Simulation summary

When interstitial H in BiS2 [C2/m] is calculated with r²SCAN+rVV10 with HSE06 band edges, the transition level above valence band (+1/-1) is 1.24 eV and the transition level below conduction band (+1/-1) is 0.45 eV.
When cubic LuH2 is calculated with DFT-r2SCAN, the resistivity at 300 K is 14.0 μΩ cm. As measured, it has a resistivity of 9.3 μΩ cm (cubic fluorite, 295 K, four-probe resistivity).
We ran DFT-r2SCAN on Sc2HfN3 [P-3m1, trigonal] and found that its reflectance (450 nm) is 16 %, its reflectance (550 nm) is 1 %, its reflectance (633 nm) is 68 % and its reflectance (650 nm) is 75 %.
When a native O interstitial in KScO2 [R-3m, rhombohedral] is calculated with r²SCAN with HSE06 band edges (remark: further charges may be stable), the zero phonon line (hole capture at charge -2) is 3.26 eV, the relaxation energy (hole capture at charge -2) is 1.40 eV, the mean phonon energy (hole capture at charge -2) is 50 meV, the lower bound on the Huang Rhys factor (hole capture at charge -2) is 27.9, the classical barrier to nonradiative capture (hole capture at charge -2) is 0.62 eV and the emission peak if radiative (hole capture at charge -2) is 1.86 eV.